Simulation summary

- La₃CuSiSe₇ (P6₃), electrons as charge carriers: HSE06+SOC maximum power factor per unit relaxation time (PF/τ) at 300 K 6.1 ×10¹⁰ W/(m K² s), maximum power factor per unit relaxation time (PF/τ) at 600 K 12 ×10¹⁰ W/(m K² s), maximum power factor per unit relaxation time (PF/τ) at 900 K 16 ×10¹⁰ W/(m K² s)
- Ba₂CuGa₇ (P4mm): DFT (r2SCAN) average Ba Bader charge 1.20 e, average Cu Bader charge -0.45 e, average Ga Bader charge -0.28 e
- TlHoSe₂ (R-3m): r²SCAN+rVV10 effective mass of electrons 0.74 mₑ
- Mg₂RuGe₂ (C2/m): DFT (r2SCAN) absorption cross section per unit volume of a small sphere in water from 400 to 700 nm 14 μm²/μm³, absorption cross section per unit volume of a small sphere in water from 700 to 1350 nm 7.0 μm²/μm³
- Zr3MnIr2 (P4/mmm): DFT (r2SCAN) Zr 4d orbital occupancy per atom 3.0, EF-referenced center of mass of the occupied Zr 4d partial DOS -2.82 eV, Mn 3d orbital occupancy per atom 5.6, EF-referenced center of mass of the occupied Mn 3d partial DOS -2.54 eV, Ir 5d orbital occupancy per atom 8.0, EF-referenced center of mass of the occupied Ir 5d partial DOS -3.47 eV
- ZnO (P3m1), -2.4% equibiaxial strain in (0001): DFT (r2SCAN) E(ε) − E(0) 10.36 meV atom⁻¹, half-trace of the in-plane stress tensor (compression negative) -5.896 GPa
- Sr₃MgGe₂ (Ibam): DFT (r2SCAN) mean Sr on-site force constant 60 N/m, mean Mg on-site force constant 59 N/m, mean Ge on-site force constant 70 N/m
- Ta₃AlC₂ (P6₃/mmc): DFT (r2SCAN) mean Ta on-site force constant 311 N/m, mean Al on-site force constant 116 N/m, mean C on-site force constant 299 N/m
- C₁₀H₁₂Br₇Mo₃S₈ (P-1): r²SCAN+rVV10 energy above hull (E_hull) 199 meV atom⁻¹, atomisation energy per atom 4.11 eV per atom, mass per unit volume 3.03 g/cm3
- ScZrFeGe2 (C2/m): DFT (r2SCAN) stiffness coefficient c46 3.4 GPa
- Sr2Pt3ZnSb4 (P-4m2): hybrid DFT (HSE06) calculated energy gap 0.00 eV
- AcGaF6 (R-3m), at 8 GPa: DFT-PBEsol volume 11.9 Å³ per atom
- ordered KMgP₀.₅Sb₀.₅ (P4mm): TPSS calculated energy gap 1.29 eV
- bixbyite In₂O₃, complex formed by gallium substituting for indium and carbon substituting for oxygen: hybrid DFT (HSE06) (remark: C_O–Ga_In(+6) may not be converged; shallow levels aren't counted) highest stable q 6 e
- GdCoIn₅ (P4/mmm): DFT (r2SCAN) (remark: metallic, and in good metals electrons carry most of the heat) Pugh's ductility index (B/G) 1.76, speed of sound (longitudinal) 3.86 km/s, transverse wave speed cT 2.20 km/s, average acoustic velocity 2.44 km/s, θD 259 K, minimum lattice thermal conductivity 0.58 W m⁻¹ K⁻¹
- BaZnO₂ (P3₁21), under biaxial strain of -2.4% in the (10-10) plane, other dimensions fixed: DSH calculated energy gap 5.38 eV
- Sc4PdAg2Al (R-3m): DFT (r2SCAN) width of the energy range where the principal components of Re ε differ in sign 0.00 eV, average imaginary part of the interband relative permittivity (800–2500 nm) 26
- Ag₂Zr(SeO₃)₂F₂ (Cmce), missing zirconium atom: r²SCAN with HSE06 band edges charge-state transition level (3-/4-) referenced to the VBM 2.59 eV, charge-state transition level (3-/4-) under the CBM 1.16 eV
- quartz (SiO₂) (P3₂21), potassium at an interstitial site: hybrid DFT (HSE06) (remark: the host may rearrange around K_i(-1)) M_tot (q = -1) 0 μB
- π-ErBO₃: hybrid DFT (HSE06) volume 10.6 Å³ per atom [measured: volume 10.79 Å³/atom (293 K, diffraction)]
- K₂PbSnBr₂Cl₄ (P2₁/m): r²SCAN+rVV10 magnetic moment per atom 0.00 μB per atom
- Sr₂MgIn₃ (Cm): DFT (r2SCAN) NN Mg–In separation 2.93 Å, nearest-neighbour spacing d(In–In) 2.96 Å, NN Sr–In separation 3.45 Å
- HfSbBi (P4/nmm): optB88-vdW volume 27.2 Å³ per atom
- ScNbMoGa (P4mm), -0.5% equibiaxial strain in (110): PET-OMat-S (machine-learned potential) frequency of the lowest Γ-point optical mode (negative values denote imaginary frequencies) 124.7 cm⁻¹